* KLiThSe3 (No. 63), calculated at 300 K: r2SCAN+rVV10 phonon thermal conductivity 1.6 W/m-K, lattice thermal conductivity without isotope scattering 1.6 W/m-K, κ_lat (grain size 100 nm) 1.2 W/m-K, thermal diffusivity due to phonons 1.1 mm²/s, ρc_v 1.39 MJ/(m³ K), mode-heat-capacity-weighted average anharmonic linewidth as a percentage of frequency 3.3
* Cu3Nb2O8 (No. 2), calculated at 300 K: DFT (r2SCAN) a-axis lattice thermal conductivity 8.7 W/m-K, LTC along the b-axis 8.5 W/m-K, lattice thermal conductivity κl in the c direction 5.8 W/m-K; vs experimental value: thermal conductivity = 6.1 W/(m K) (polycrystal, 95% dense, 295 K, xenon flash)
* BaZn3(BO3)2F2 (No. 147), calculated at 600 K: DFT (r2SCAN) a-axis lattice thermal conductivity 1.5 W/m-K, LTC along the b-axis 1.5 W/m-K, lattice thermal conductivity κl in the c direction 1.1 W/m-K
* WTeSe (No. 187), calculated at 600 K: r2SCAN+rVV10 a-axis lattice thermal conductivity 16 W/m-K, LTC along the b-axis 16 W/m-K, lattice thermal conductivity κl in the c direction 0.64 W/m-K
* BaGa4Sb2O12 (No. 87), calculated at 600 K: DFT (r2SCAN) phonon thermal conductivity 3.0 W/m-K, lattice thermal conductivity without isotope scattering 3.0 W/m-K, κ_lat (grain size 100 nm) 2.5 W/m-K, thermal diffusivity due to phonons 0.96 mm²/s, ρc_v 3.15 MJ/(m³ K), mode-heat-capacity-weighted average anharmonic linewidth as a percentage of frequency 3.6
* trirutile-type Bi2MgO6, calculated at 600 K: DFT (r2SCAN) a-axis lattice thermal conductivity 5.9 W/m-K, LTC along the b-axis 5.9 W/m-K, lattice thermal conductivity κl in the c direction 6.0 W/m-K
* K3Ba2US6 (No. 12), calculated at 600 K: r2SCAN+rVV10 phonon thermal conductivity 0.85 W/m-K, lattice thermal conductivity without isotope scattering 0.85 W/m-K, κ_lat (grain size 100 nm) 0.70 W/m-K, thermal diffusivity due to phonons 0.62 mm²/s, ρc_v 1.37 MJ/(m³ K), mode-heat-capacity-weighted average anharmonic linewidth as a percentage of frequency 7.6
* CaMn(BO3)2 (No. 148), calculated at 600 K: r2SCAN+U a-axis lattice thermal conductivity 7.9 W/m-K, LTC along the b-axis 7.9 W/m-K, lattice thermal conductivity κl in the c direction 4.1 W/m-K